DFT results

We ran r2SCAN0 on Cu3LiS4Ti (P-43m, cubic) and found that its theoretical band gap is 3.5 eV. Experiment gives it a band gap of 2.23 eV (powder, diffuse reflectance).
When CeHo3Rb3Se8 (R-3m, rhombohedral) is calculated with r2SCAN+rVV10, the hole mass (in the ab plane) is 0.73 m_e and the hole mass (along c) is 11 m_e.
We ran r2SCAN+rVV10 on wurtzite zinc(II) sulfide (P6_3mc, hexagonal) and found that its formation energy is -1.0 eV/atom. Measurements on ZnS (phase not stated) find a formation enthalpy of -202.9 kJ/mol, or -1.051 eV/atom (298 K).
We ran r2SCAN on CaH4Rb2 (I4/mmm, tetragonal) and found that its highest polar longitudinal frequency is 1231 cm-1.
We ran r2SCAN+rVV10 on CaFrP (P4/nmm, tetragonal) and found that its nearest neighbours (Ca–P) is 2.89 Å and its nearest neighbours (Fr–P) is 3.75 Å.
We ran MS-PBEl on substitutional Sn on the As site (site 1 of 2) in As3In5N2 (Imm2, orthorhombic) (site fraction 1/9) and found that its density of states within about 0.4 eV of the Fermi level is 0.105 states/eV per atom.
When F5K2Sc (P4/mmm, tetragonal) is calculated with SG4, the theoretical smallest direct gap is 6.508 eV.
We ran r2SCAN on AlPt6Sn (P4/mmm, tetragonal) and found that its permittivity at 633 nm (ε1) is 6.3 and its permittivity at 633 nm (ε2) is 41.